DFT results

Li2Ba2O3 [I4/mmm] by HSE06 => calculated bandgap energy 3.40 eV
β-cristobalite-type GeO<sub>2</sub> [I-42d], uniaxially strained by -1.2% along [001] by PBEsol+D3 => calculated bandgap energy 3.99 eV; vs lab value: unstrained GeO2 (rutile, P42/mnm): band gap 4.68 eV (10 K, optical absorption)
ordered Sr<sub>0.5</sub>Ca<sub>0.5</sub>SnO<sub>3</sub> [Pmn2<sub>1</sub>] by GW (G₀W₀@r2SCAN) => calculated bandgap energy 4.41 eV
MgCd3S2Se2 [R3m], at 4.5 GPa by HSE06 => calculated bandgap energy 1.95 eV
RbNbI<sub>6</sub> [R-3] by HSE06 => calculated bandgap energy 1.23 eV
Cs<sub>3</sub>AsTe<sub>3</sub> [C2/m] by HSE06 => calculated bandgap energy 1.89 eV
AgBiCuF<sub>6</sub> [C2/c] by HSE06 => calculated bandgap energy 3.40 eV
Hf6IrGa2 [P-62m], at 8 GPa by rMS-RPBEl => calculated bandgap energy 0.00 eV
SrLaAgIn [F-43m] by r²SCAN => calculated bandgap energy 0.00 eV
La<sub>2</sub>WO<sub>6</sub> [P2<sub>1</sub>2<sub>1</sub>2<sub>1</sub>] by r2SCAN+U => calculated bandgap energy 3.89 eV
BeSc<sub>6</sub>Br<sub>10</sub> [P-1] by HSE06 => calculated bandgap energy 0.49 eV
SiB<sub>6</sub> [R-3m] by r²SCAN => calculated bandgap energy 0.00 eV; vs lab value: SiB6 (Pnnm): band gap 0.5 eV (approximate)
C<sub>15</sub>H<sub>12</sub>ClNO<sub>2</sub> [C2] by HSE06 => calculated bandgap energy 4.70 eV
AgHgF<sub>4</sub> [I4/mcm] by HSE06 => calculated bandgap energy 2.95 eV
MoN2 [P-6m2] by SCAN => calculated bandgap energy 1.05 eV
Hf<sub>2</sub>GeSeS<sub>4</sub> [P3m1] by HSE06 => calculated bandgap energy 1.26 eV